DFT results

We ran SevenNet-0 (machine-learned potential) on Sb2Se3 [Fdd2] (remark: doubtful: it relaxed to a cell whose proportions differ from the given one's by over 8%) and found that its formation energy is -0.20 eV per atom. When Sb2Se3 (Pnma) is measured, the formation enthalpy is -128 kJ/mol (at 298.15 K, by direct synthesis calorimetry).

When WTaCo3Ir [R3m] is calculated with HSE06, the formation energy is 0.26 eV per atom.

When MgAg2I4 [I-42m] is calculated with r2SCAN+D3(BJ) (remark: doubtful: it includes the strain energy of another functional's geometry), the formation energy is -0.85 eV per atom.

When NbCoSi2 [P4/nmm] is calculated with PET-OMat-S (machine-learned potential), the formation energy is -0.54 eV per atom.

When Be4NiO5 [Pca21] is calculated with r2SCAN+U, the formation energy is -2.65 eV per atom.

We ran MS2 on Ru2Ir3Ag [P4/mmm] (remark: doubtful: it includes the strain energy of another functional's geometry) and found that its formation energy is 0.11 eV per atom.

We ran rev-vdW-DF2 on Sn4S5Te3 [P3m1] and found that its formation energy is -0.30 eV per atom.

When ordered Ba0.5Sr0.5PtGe3 [Amm2] is calculated with OFR2, the formation energy is -0.66 eV per atom.

We ran r2SCAN on TiCoPd [C2/m] and found that its formation energy is -0.42 eV per atom.

We ran B3LYP on cubic BaZrO3 and found that its formation energy is -3.59 eV per atom. When BaZrO3 (Pm-3m) is measured, the formation enthalpy is -1779.4 kJ/mol.

We ran r2SCAN on SrNi2GeN [Cmcm] and found that its formation energy is -0.44 eV per atom.

We ran PBEsol on Hf2NbMo3 [R-3m] and found that its formation energy is -0.14 eV per atom.

When Sc2Au3P4 [P-1] is calculated with r2SCAN+rVV10, the formation energy is -0.71 eV per atom.

We ran r2SCAN on Pt3S2SeOTe2 [Cm] (remark: doubtful: it relaxed to a cell whose proportions differ from the given one's by over 8%) and found that its formation energy is -0.37 eV per atom.

We ran r2SCAN+rVV10 on Co3MnSe4 [P-4m2] and found that its formation energy is -0.42 eV per atom.

We ran r2SCAN on Ca2MgO3 [P2/m] and found that its formation energy is -3.04 eV per atom.